DFT results

r2SCAN meta-GGA run on triclinic KHSeO3 (P-1, triclinic), absolute temperature 300 K finished: κ_lat = 1.1 W/m-K, phonon thermal conductivity of the isotopically pure crystal = 1.1 W/m-K, lattice thermal diffusivity α_L = 0.56 mm²/s, volumetric specific heat at constant volume = 2.05 MJ/(m³ K)
r2SCAN meta-GGA run on Yb2Ru2O7 pyrochlore, absolute temperature 600 K finished: κ_lat = 2.4 W/m-K, phonon thermal conductivity of the isotopically pure crystal = 2.4 W/m-K, lattice thermal conductivity κ_L for 100 nm grains = 1.8 W/m-K, lattice thermal diffusivity α_L = 0.72 mm²/s, volumetric specific heat at constant volume = 3.32 MJ/(m³ K), anharmonic linewidth/frequency (heat-capacity-weighted, %) = 6.0
r2SCAN meta-GGA run on ilmenite ZnSnO3, absolute temperature 300 K finished: κ_lat = 7.1 W/m-K, phonon thermal conductivity of the isotopically pure crystal = 7.2 W/m-K, lattice thermal conductivity κ_L for 100 nm grains = 4.4 W/m-K, lattice thermal diffusivity α_L = 2.5 mm²/s, volumetric specific heat at constant volume = 2.83 MJ/(m³ K), anharmonic linewidth/frequency (heat-capacity-weighted, %) = 2.3
r²SCAN+rVV10 run on rhombohedral Cs2LiScCl6 (R-3m, rhombohedral), absolute temperature 300 K finished: κ_lat = 0.69 W/m-K, phonon thermal conductivity of the isotopically pure crystal = 0.69 W/m-K, lattice thermal conductivity κ_L for 100 nm grains = 0.61 W/m-K, lattice thermal diffusivity α_L = 0.47 mm²/s, volumetric specific heat at constant volume = 1.46 MJ/(m³ K), anharmonic linewidth/frequency (heat-capacity-weighted, %) = 7.4
r2SCAN meta-GGA run on cubic Ba2ScRuO6 (Fm-3m, cubic), absolute temperature 600 K finished: κ_lat = 4.6 W/m-K, phonon thermal conductivity of the isotopically pure crystal = 4.6 W/m-K, lattice thermal conductivity κ_L for 100 nm grains = 3.3 W/m-K, lattice thermal diffusivity α_L = 1.6 mm²/s, volumetric specific heat at constant volume = 2.90 MJ/(m³ K), anharmonic linewidth/frequency (heat-capacity-weighted, %) = 3.8
r2SCAN meta-GGA run on monoclinic SmNbO4, absolute temperature 300 K finished: κ_lat = 4.1 W/m-K, phonon thermal conductivity of the isotopically pure crystal = 4.1 W/m-K, lattice thermal conductivity κ_L for 100 nm grains = 3.2 W/m-K, lattice thermal diffusivity α_L = 1.7 mm²/s, volumetric specific heat at constant volume = 2.45 MJ/(m³ K), anharmonic linewidth/frequency (heat-capacity-weighted, %) = 2.6
r2SCAN meta-GGA run on rhombohedral Sc3InS6 (R3, rhombohedral), absolute temperature 300 K finished: κ_ph ∥ a = 2.8 W/m-K, κ_lat (b axis) = 2.8 W/m-K, phonon thermal conductivity parallel to c = 3.1 W/m-K
r²SCAN+U run on double perovskite Ca2MnWO6, absolute temperature 600 K finished: κ_ph ∥ a = 2.2 W/m-K, κ_lat (b axis) = 2.1 W/m-K, phonon thermal conductivity parallel to c = 2.2 W/m-K
r²SCAN+U run on rhombohedral CoSn(BO3)2 (R-3, rhombohedral), absolute temperature 300 K finished: κ_ph ∥ a = 16 W/m-K, κ_lat (b axis) = 16 W/m-K, phonon thermal conductivity parallel to c = 13 W/m-K
r2SCAN meta-GGA run on orthorhombic NbPt3 (Pmmn, orthorhombic), absolute temperature 300 K (remark: metallic, and in good metals electrons carry most of the heat; the lattice part leaves out scattering by electrons, so may be too high) finished: κ_lat = 4.8 W/m-K, phonon thermal conductivity of the isotopically pure crystal = 4.8 W/m-K, lattice thermal conductivity κ_L for 100 nm grains = 3.6 W/m-K, lattice thermal diffusivity α_L = 1.9 mm²/s, volumetric specific heat at constant volume = 2.55 MJ/(m³ K), anharmonic linewidth/frequency (heat-capacity-weighted, %) = 1.1
r2SCAN meta-GGA run on CaMgP2O7 (P-1), at 600 K finished: κ_ph ∥ a = 1.6 W/m-K, κ_lat (b axis) = 1.8 W/m-K, phonon thermal conductivity parallel to c = 1.5 W/m-K
r²SCAN+U run on BaCoTeO6 (C2), at 300 K finished: κ_ph ∥ a = 7.5 W/m-K, κ_lat (b axis) = 6.3 W/m-K, phonon thermal conductivity parallel to c = 4.3 W/m-K
r2SCAN meta-GGA run on orthorhombic MgZnZrO4 (Imma, orthorhombic), absolute temperature 600 K finished: κ_lat = 4.9 W/m-K, phonon thermal conductivity of the isotopically pure crystal = 4.9 W/m-K, lattice thermal conductivity κ_L for 100 nm grains = 3.5 W/m-K, lattice thermal diffusivity α_L = 1.5 mm²/s, volumetric specific heat at constant volume = 3.29 MJ/(m³ K), anharmonic linewidth/frequency (heat-capacity-weighted, %) = 5.3
r²SCAN+U run on delafossite CuFeO2 (R-3m, rhombohedral), absolute temperature 300 K finished: κ_lat = 23 W/m-K, phonon thermal conductivity of the isotopically pure crystal = 23 W/m-K, lattice thermal conductivity κ_L for 100 nm grains = 12 W/m-K, lattice thermal diffusivity α_L = 8.0 mm²/s, volumetric specific heat at constant volume = 2.87 MJ/(m³ K), anharmonic linewidth/frequency (heat-capacity-weighted, %) = 2.0; vs measured: thermal conductivity 8.6 W/(m K) (301 K)
r²SCAN+rVV10 run on SrAu2S2 (I41/amd), at 300 K finished: κ_ph ∥ a = 2.1 W/m-K, κ_lat (b axis) = 2.1 W/m-K, phonon thermal conductivity parallel to c = 1.4 W/m-K
r2SCAN meta-GGA run on hexagonal Mn3Ge, absolute temperature 600 K (remark: metallic, and in good metals electrons carry most of the heat; the lattice part leaves out scattering by electrons, so may be too high) finished: κ_lat = 4.8 W/m-K, phonon thermal conductivity of the isotopically pure crystal = 4.9 W/m-K, lattice thermal conductivity κ_L for 100 nm grains = 4.5 W/m-K, lattice thermal diffusivity α_L = 1.6 mm²/s, volumetric specific heat at constant volume = 2.99 MJ/(m³ K), anharmonic linewidth/frequency (heat-capacity-weighted, %) = 2.3